{"compound": "SnGe7B24(010) surface", "space_group": "Cm", "method": "r2SCAN", "surface energy [J/m2]": 2.13}
{"compound": "ThTa2O7", "space_group": "C2/m", "system": "at a temperature of 300 K", "method": "r2SCAN", "frequency below which heat is carried in 100 nm grains (50%) [cm-1]": 93, "frequency below which heat is carried in 100 nm grains (90%) [cm-1]": 428}
{"compound": "SrPdAg4", "space_group": "F-43m", "method": "r2SCAN", "mean Bader basin volume (Sr) [Å³]": 17.6, "mean Bader basin volume (Pd) [Å³]": 24.5, "mean Bader basin volume (Ag) [Å³]": 19.6}
{"compound": "MnPdTe", "space_group": "R3m", "method": "OFR2", "magnetic moment [μB/atom]": 0.00}
{"compound": "BaPtAs", "space_group": "P213", "method": "r2SCAN+rVV10", "highest phonon frequency [cm-1]": 238, "mean phonon frequency [cm-1]": 118, "Debye temperature of the mean phonon frequency [K]": 226, "widest phonon gap [cm-1]": 73, "zero point energy [meV/atom]": 22.0, "isochoric specific heat at 298 K [J/(g K)]": 0.177, "observed": "BaPtAs (P63/mmc): Debye temperature = 213 K (calorimetric, low-temperature specific heat)"}
{"compound": "Nb3Co2Si", "space_group": "Fd-3m", "method": "r2SCAN", "shear modulus [GPa]": 61.3, "Young's modulus [GPa]": 167, "Poisson ratio": 0.36, "density [g/cm³]": 8.16, "hydrostatic bulk modulus [GPa]": 203, "universal anisotropy index": 0.11}
{"compound": "RbMo3Se3", "space_group": "P63/m", "method": "r2SCAN", "interband ε2 (3 eV)": 13, "interband ε2 (5 eV)": 9.7}
{"compound": "Y3CuGeSe7", "space_group": "P63", "method": "r2SCAN", "highest polar longitudinal frequency [cm-1]": 303}
{"compound": "Na3IrHg2Sn3", "space_group": "P-62m", "method": "r2SCAN", "volume [Å³/atom]": 23.0}
{"compound": "Zn(NH3)2Se4", "space_group": "P21", "method": "r2SCAN+rVV10", "bulk over shear modulus": 1.79, "longitudinal sound speed [km/s]": 3.01, "transverse sound speed [km/s]": 1.70, "mean sound speed [km/s]": 1.89, "Debye temperature [K]": 231, "minimum lattice thermal conductivity [W/(m K)]": 0.60}
{"compound": "CoZnSn", "space_group": "Pnma", "method": "r2SCAN", "mean Bader charge (Co) [e]": -0.38, "mean Bader charge (Zn) [e]": 0.17, "mean Bader charge (Sn) [e]": 0.21}
{"compound": "Sc3MgGa2", "space_group": "P4/mmm", "method": "r2SCAN", "density of states within about 0.2 eV of the Fermi level [states/eV per atom]": 0.583}